Calculated properties

| Crystal | Space group | measured | Functional | Reuss lower bound on the bulk modulus at T = 300 K from GGA-PBEsol [GPa] |
|---|---|---|---|---|
| Re2Pa | I4_1/amd, No. 141 | - | PBEsol, Reuss's bound at 300 K | 237 |
| Zn3PdMgPr | R3m, No. 160 | - | PBEsol, Reuss's bound at 300 K | 81.4 |
| ZrMoP | P-62m | - | PBEsol, Reuss's bound at 300 K | 208 |
| BaKP | P6_3/mmc, No. 194 | - | PBEsol, Reuss's bound at 300 K | 28.1 |
| Mg2Rh5GeB2 | P4/mbm | - | PBEsol, Reuss's bound at 300 K | 200 |
| Al3Fe | P4_2/mnm, No. 136 | - | PBEsol, Reuss's bound at 300 K | 111.8 |
| CdHg2PdLi4 | I4/mmm, No. 139 | - | PBEsol, Reuss's bound at 300 K | 39.8 |
| ScVO4 | Cmcm | ScVO4 (zircon, I41/amd): bulk modulus = 178 GPa (300 K, high-pressure powder XRD) | PBEsol, Reuss's bound at 300 K | 80.5 |
| PrNi2As2 | P4/nmm | - | PBEsol, Reuss's bound at 300 K | 127 |